First-principles data

LuCoGe3 (space group I4mm, No. 107) / HISS / calculated band gap 0.00 eV
Hf2Ge (space group I4/mcm), +1% uniaxial strain along [110] / optB88-vdW / calculated band gap 0.00 eV; vs experiment: unstrained Hf2Ge (I4/mcm): band gap 0 eV (metallic, no gap)
SiO2 (space group C2/m, No. 12) / hybrid DFT (HSE06) / calculated band gap 7.53 eV; vs experiment: SiO2 (amorphous, fused silica): band gap 8.9 eV
LiRu2O4 (space group Pnma, No. 62) / DFT (r2SCAN) / calculated band gap 0.00 eV
Rb2PtNp3O12 (space group R-3m, No. 166) / DFT (r2SCAN) / calculated band gap 1.35 eV
Zr2TaNbGe2 (space group Immm), -3% biaxial strain in the (001) plane / DFT-PBEsol / calculated band gap 0.00 eV
BaCa4Te5 (space group C2/m) / DFT (r2SCAN) / calculated band gap 1.92 eV
Ta2WC3 (space group I4/mmm), (110) surface, 8.8 Å film / hybrid DFT (HSE06) / calculated band gap 0.00 eV
Tl2ReBr6 (space group P-1, No. 2) / hybrid DFT (HSE06) / calculated band gap 2.49 eV
ZnMnF4 (space group C2/c) / hybrid DFT (HSE06) / calculated band gap 4.59 eV
Rb2Pa2PuSe6 (space group C2/m, No. 12) / hybrid DFT (HSE06) / calculated band gap 0.51 eV
AlV2F9 (space group P-3m1, No. 164) / hybrid DFT (HSE06) / calculated band gap 3.48 eV